First-principles data

Formula; Space group; Case; Functional; Remark; Result; experiment
LiV2O5; Pmn21; -; r²SCAN+U shifted to the HSE06 gap; -; "calculated onset–gap separation (E_onset − E_gap) 0.12 eV; photon energy hν at the 10 per micron onset of direct absorption 2.70 eV; α_dir(589 nm) 0.00 per μm; maximum theoretical PV efficiency for a 0.5-micrometer-thick absorber (direct absorption only) 6.3 %"; -
Pt3Bi2S2 (platinum bismuth sulfide); I213; -; r2SCAN; -; "magnitude of CQ(S) 5.81 MHz; highest pure quadrupole resonance frequency of sulfur 2.90 MHz"; -
I-42d CdSnAs2(110) on P-4m2 AlInAs2(100) [zincblende (110)]; -; -; r²SCAN+rVV10 with HSE06 band edges; -; "band offset VBM(CdSnAs2) − VBM(AlInAs2) 0.271 eV; band offset CBM(CdSnAs2) − CBM(AlInAs2) -0.935 eV"; -
Ni2MnIrO8 (nickel manganese iridium oxide); Cmmm; -; r²SCAN+U; -; "optical absorption per unit volume of a small spherical particle in water between 400 and 700 nm 22 μm²/μm³; optical absorption per unit volume of a small spherical particle in water between 700 and 1350 nm 8.7 μm²/μm³"; -
Fr3B12H12Br; R-3m; -; r2SCAN; -; "n-type DOS effective mass 0.40 m0; NC (300 K) 6.2e+18 cm^-3; energy of the next conduction band above the lowest one 0.75 eV; effective mass of a hole (m*h) 2.0 m0; mdh* 13 m0; Nv at 300 K 1.2e+21 cm^-3"; -
Rb2TlUCl8 (rubidium thallium uranium chloride); P2/m; -; r²SCAN+U; -; "mean Rb Bader volume 29.2 Å3; mean Tl Bader volume 35.8 Å3; mean U Bader volume 17.4 Å3; mean Cl Bader volume 36.3 Å3"; -
Zr2PdZn; P4/mmm; -; r2SCAN; -; "unscreened Drude plasma energy 4.20 eV; smallest principal Drude plasma energy ħω_p 4.14 eV; lowest plasmon frequency 13.50 eV; −Re(ε)/Im(ε) at a wavelength of 633 nm 0.32; solar absorptance of an opaque sample 38 %; luminous transmittance T_lum for a 10 nm thin film 34 %"; -
Pmn21 Cu2ZnSiS4(010) on Fm-3m GeTe(111); -; -; r²SCAN+rVV10; -; "work of separation (WoS) 0.37 J/m^2; closest atomic contact across the interface 2.42 Å; interface dipole (ID) 0.05 eV"; -
Ca2Rh4CuSb3 (calcium rhodium copper antimonide); P-4m2; -; r2SCAN; -; "principal component of the electric field gradient at the calcium site 1.05 ×10²¹ V/m²; quadrupole asymmetry parameter for calcium 0.15; magnitude of CQ(Ca) 1.04 MHz; highest pure quadrupole resonance frequency of calcium 0.222 MHz; principal component of the electric field gradient at the copper site -0.48 ×10²¹ V/m²; quadrupole asymmetry parameter for copper 0.00"; -
Rb2NaInSb2; Ibam; -; r²SCAN+rVV10; -; volume 36.0 A^3/atom; -
intermetallic Sc3Rh2IrSn3; P-62m; -; r2SCAN; -; bulk modulus B0 130 GPa; -
Ba7Tl12Zn2S14; P1; middle pair; HISS; -; "calculated maximum gap around the Fermi energy 1.639 eV; calculated energy gap between occupied and unoccupied states 1.639 eV"; -
MgFeF4 (magnesium iron fluoride); C2/c; neutral vacancy on the F sublattice, 8f position, fractional coordinates 0.18, 0.2, 0.18, fluorine-rich environment; r²SCAN+U; -; defect formation enthalpy ΔHf 6.15 eV; -
gold (111) (Fm-3m)/barium hexafluorostannate (11-20) (R-3) contact; -; -; r²SCAN+rVV10 with HSE06 band edges; this method failed a lab check: a barrier's change between two metals on one substrate; "Schottky barrier to the conduction band 1.84 eV; Schottky barrier to the valence band 5.91 eV"; -
In3AsTe3; Cm; at 300 K; r²SCAN+rVV10; -; "κ_lat (a axis) 1.8 W/(m K); κ_lat (b axis) 3.4 W/(m K); κ_lat (c axis) 1.9 W/(m K)"; -
PdPt2Se4 (palladium platinum selenide); Fd-3m; -; r2SCAN; -; "Fermi-level DOS projected onto Pd 4d orbitals (per eV per Pd atom) 0.30; Fermi-level DOS projected onto Pt 5d orbitals (per eV per Pt atom) 0.091; Fermi-level DOS projected onto Se 4p orbitals (per eV per Se atom) 0.16"; -
Zr5O8; R-3m; -; PBEsol; -; formation energy per atom -3.07 eV per atom; -
MgRhGe4 (magnesium rhodium germanide); I4/mcm; -; r2SCAN; -; "intraband plasma frequency 3.71 eV; Fermi-surface rms average of vF 5.26 ×10⁵ m/s; ρ0λ product 20.5 ×10⁻¹⁶ Ω m²; minimum plasma frequency 3.07 eV; maximum plasma energy ħω_p 4.75 eV; figure of merit ρλ along the optimal transport axis 13.4 ×10⁻¹⁶ Ω m²"; -
BaAu2P4 (001) (Fddd)/indium antimonide (110) (F-43m) interface; -; -; r²SCAN+rVV10; -; closest atomic contact across the interface 2.54 Å; -
PbGe3Se4; Pm; -; r2SCAN; -; bulk modulus B0 24 GPa; -
GaPOSeS2; P1; -; MACE-MPA-0 (machine-learned potential); -; formation energy per atom -0.78 eV per atom; -
Nb2RhTe6; C2/m; -; r²SCAN+rVV10; -; density of states at the Fermi level 0.46 per eV per atom; -
LaNiAgSi2 (lanthanum nickel silver silicide); P4/nmm; -; r2SCAN; -; bulk modulus B0 115 GPa; -
Rb4RuF6; R-3c; -; r2SCAN; -; "density ρ 4.44 g/cm3; formation energy with respect to competing phases 105 meV/atom; E_coh per atom 3.85 eV per atom"; -
MoVSe4 (molybdenum vanadium selenide); P-6m2; -; r²SCAN+rVV10; -; total magnetic moment per atom 0.17 Bohr magnetons per atom; -
LaScO3 (lanthanum scandium oxide); P21/m; -; RS-DDH; -; calculated band gap 6.11 eV; LaScO3 (Pnma): band gap = 6.0 eV (onset of optical conductivity)
ZrPdAs (zirconium palladium arsenide); P-62m; -; r2SCAN; -; "mean atoms-in-molecules (AIM) charge on Zr 1.57 e; mean atoms-in-molecules (AIM) charge on Pd -0.58 e; mean atoms-in-molecules (AIM) charge on As -0.99 e"; -
Pd2Be3Si (palladium beryllium silicide); R-3m; -; r2SCAN; -; total magnetic moment per atom 0.00 Bohr magnetons per atom; -
ScAl7N8 (scandium aluminum nitride); Cm; -; HSE06; -; calculated band gap with SOC 5.34 eV; -
realgar (As4S4); P21/c; As-site W; r²SCAN+rVV10, against HSE06's band edges; -; "EC − ED 1.47 eV; EA − EV 1.55 eV; depth of the defect's deepest level from the nearer band edge 0.78 eV"; -
intermetallic Sc3MnNi2; P4/mmm; -; r2SCAN; -; bulk modulus B0 89 GPa; -
Sr2P2TeO9; P-1; -; r2SCAN; -; "bulk-to-shear modulus ratio 2.05; P-wave velocity VP 4.72 km/s; speed of sound (transverse waves) 2.57 km/s; Debye-averaged speed of sound 2.86 km/s; T_Debye 355 K; minimum lattice thermal conductivity 0.95 W/(m K)"; -